Computed values

[r2SCAN+D3(BJ)] NiAs-type BeTe: E_form = 0.09 eV per atom
[DFT-r2SCAN] AlCo₂Fe₂GaNi₂ in P4̄m2, tetragonal: shear modulus μ = 85.9 GPa, Young's modulus = 223 GPa, Poisson's ratio = 0.30, ρ_calc = 7.85 g/cm3, hydrostatic bulk modulus = 181 GPa, universal anisotropy index A^U = 2.3
[r2SCAN+rVV10] Br₆Na₂Pa in P3̄1c, trigonal: absolute difference between majority- and minority-spin VBM energies = 2.40 eV, opposite-spin conduction band edge above the CBM = 0.38 eV
[r2SCAN+rVV10] Ba2MnZrSe5 in Cmc21: rms displacement of Ba along the a axis at 298 K = 0.095 Å, root-mean-square displacement of barium atoms along b at 298 K = 0.116 Å, rms displacement of Ba along c at 298 K = 0.123 Å, rms displacement of Mn along the a axis at 298 K = 0.116 Å, root-mean-square displacement of manganese atoms along b at 298 K = 0.132 Å, rms displacement of Mn along c at 298 K = 0.123 Å
[r2SCAN+rVV10] Pb₂S₂SeSr in Immm, orthorhombic: shear modulus μ = 30 GPa, Young's modulus = 76 GPa
[HSE06 with spin–orbit coupling] TiRhAs in F-43m, holes: thermoelectric power at 600 K and a carrier density of 1e+18 cm⁻³ = 674 μV K⁻¹, thermoelectric power at 600 K and a carrier density of 1e+19 cm⁻³ = 477 μV K⁻¹, thermoelectric power at 600 K and a carrier density of 1e+20 cm⁻³ = 285 μV K⁻¹, thermoelectric power at 600 K and a carrier density of 1e+21 cm⁻³ = 123 μV K⁻¹
[DFT-r2SCAN] Ba2ZnO3 in C2/c: one-dimensional rms displacement of Ba atoms at 298 K = 0.092 Å, one-dimensional rms displacement of Zn atoms at 298 K = 0.083 Å, one-dimensional rms displacement of O atoms at 298 K = 0.105 Å
[DFT-r2SCAN] Hf3PtAl3Si2 in P-62m (remark: metallic, and in good metals electrons carry most of the heat): electronic thermal conductivity at room temperature from the Wiedemann–Franz law (PBEsol) = 5.4 W/mK, ratio of bulk modulus to shear modulus = 2.59, P-wave velocity VP = 4.83 km s⁻¹, shear wave velocity = 2.44 km s⁻¹, average sound velocity = 2.73 km s⁻¹, TD = 319 K, theoretical minimum κL = 0.83 W/mK
[DFT-r2SCAN] Be₅LiPd₆ in Immm, orthorhombic: ρλ along the worst axis = 14.9 ×10⁻¹⁶ Ω m²
[r2SCAN+rVV10] non-crystalline Ga₀.₁₉Se₀.₈₁ (remark: a learned potential made the glass; this method failed its lab check; its conductivities tend to be low): κAF(600 K) = 0.151 W/mK
[DFT-r2SCAN] CoCuTi₂ in P4/mmm, tetragonal (remark: metallic, and in good metals electrons carry most of the heat): ratio of bulk modulus to shear modulus = 2.22, P-wave velocity VP = 6.07 km s⁻¹, shear wave velocity = 3.22 km s⁻¹, average sound velocity = 3.60 km s⁻¹, TD = 446 K, theoretical minimum κL = 1.2 W/mK
[DFT-r2SCAN] O₆Sr₃W in P2₁/c, monoclinic: electronic contribution to the dielectric constant = 3.91, ε0 − ε∞ = 16.6, refractive index (RI) = 1.98, optical anisotropy Δn = 0.027, R (below Eg) = 0.108, electronic polarisability = 17.4 Å³ per formula unit
[DFT-r2SCAN] Ga₂Ni₆Y₃ in Im3̄m, cubic: reflectivity for light of wavelength 450 nm = 50 %, reflectivity for light of wavelength 550 nm = 65 %, reflectivity for light of wavelength 633 nm = 69 %, reflectivity for light of wavelength 650 nm = 70 %
[DFT-r2SCAN] Au₂U in P6/mmm, hexagonal: volume per atom = 20.9 Å³ per atom; vs lab value: volume = 20.31 Å³/atom (diffraction)
[r2SCAN with spin–orbit coupling] I₄Li₂NaTl in I4̄2m, tetragonal: spin splitting of the valence band = 60 meV, CB spin splitting = 25 meV, spin-splitting coefficient α for conduction electrons = 0.33 eV Å
[DFT-HSE06] C₇H₉NOS in P2₁/c, monoclinic: computed bandgap = 4.70 eV
[r2SCAN+rVV10 shifted to the HSE06 gap] TlCaPS4 in P21/m: static refractive index n(0) = 2.32, electronic contribution to the dielectric constant = 5.38, real refractive index (589 nm) = 2.43, long-wavelength birefringence = 0.074, birefringence at 589 nm = 0.091, Abbe number Vd = 17
[DFT-r2SCAN] Ag₂CuMg₄ in R3̄m, rhombohedral: bulk modulus B0 = 58 GPa
[DFT-r2SCAN] La₃N₆V₂(001) slab in I4/mmm, tetragonal, top layer N, then La: displacement of surface nitrogen atoms away from the middle of the slab = -0.02 Å
[r2SCAN and PBEsol+U] stannite Cu₂FeS₄Sn: highest LO frequency of the IR-active modes = 339 cm⁻¹
[DFT-HSE06] rock-salt PbSe in Fm-3m, -2.4% uniaxial strain along [111]: volume per atom = 29.1 Å³ per atom; vs lab value: unstrained PbSe (Fm-3m): volume = 28.45 Å³/atom (120 K, diffraction)
[r2SCAN+rVV10] film of Mg(101̄0) (P6₃/mmc) on Dy₂O₃(110) (Ia3̄): shortest interatomic distance across the interface = 1.99 Å, interface dipole (ID) = 2.34 eV
[DFT-HSE06] Y2ZnNi3 in R-3m: electronic DOS in a window of about ±0.2 eV centered on the Fermi energy = 0.449 states/eV per atom, polycrystalline shear modulus in the Voigt-Reuss-Hill approximation = 37.71 GPa, E_Hill = 100.8 GPa, elastic stiffness constant C11 = 172.2 GPa, elastic stiffness constant C12 = 50.51 GPa, elastic stiffness constant C13 = 74.29 GPa
[MS2] AgCaCu₄ in F4̄3m, cubic: electronic DOS in a window of about ±0.2 eV centered on the Fermi energy = 0.467 states/eV per atom
[DFT-r2SCAN] F₁₀FrLa₃ in Fm3̄m, cubic: 5d orbital population per La atom (occupied states) = 0.9, mean energy of the filled lanthanum 5d states measured from the valence band edge = -1.70 eV, 4f orbital population per La atom (occupied states) = 0.2, mean energy of the filled lanthanum 4f states measured from the valence band edge = -0.95 eV, 2p orbital population per F atom (occupied states) = 5.5, mean energy of the filled fluorine 2p states measured from the valence band edge = -0.93 eV
[r2SCAN+rVV10] film of CdSe(100) (F4̄3m) on PbF₄(001) (I4/mmm): work of interfacial separation = 1.68 J m-2, shortest interatomic distance across the interface = 2.25 Å, interface dipole (ID) = -1.93 eV
[r2SCAN with spin–orbit coupling] N₃WY in P2₁/m, monoclinic, free holes: thermoelectric power at 600 K and a carrier density of 1e+18 cm⁻³ = 732 μV K⁻¹, thermoelectric power at 600 K and a carrier density of 1e+19 cm⁻³ = 534 μV K⁻¹, thermoelectric power at 600 K and a carrier density of 1e+20 cm⁻³ = 337 μV K⁻¹, thermoelectric power at 600 K and a carrier density of 1e+21 cm⁻³ = 149 μV K⁻¹
[DFT (LDA)] Sc3SnO in Pm-3m: electronic DOS in a window of about ±0.4 eV centered on the Fermi energy = 0.921 states/eV per atom
[DFT-r2SCAN] Ga₃Pt₄SnSr₂ in P4̄m2, tetragonal: interband contribution to ε2 at 0.5 eV = 96, interband contribution to ε2 at 0.75 eV = 48, interband contribution to ε2 at 1 eV = 37, interband contribution to ε2 at 1.25 eV = 30, interband contribution to ε2 at 1.5 eV = 20, interband contribution to ε2 at 2 eV = 15
[DFT-r2SCAN] CrHf₂Si₂ in C2/m, monoclinic: Cr-projected spin moment magnitude from a calculation with spin-orbit coupling = 2.33 Bohr magnetons
[DFT-r2SCAN] Cd6Hg2Se5Te3 in P3m1: lowest optical-branch frequency at the BZ center (negative for an imaginary mode) = 13.60 cm⁻¹
[r2SCAN+rVV10 and r2SCAN] CaMg2BiP in P3m1 (remark: signs depend on the cell's orientation): piezoelectric strain coefficient d15 = -2.6 pC/N, piezoelectric strain coefficient d22 = 1.5 pC/N, piezoelectric strain coefficient d31 = -0.4 pC/N, piezoelectric strain coefficient d33 = 0.1 pC/N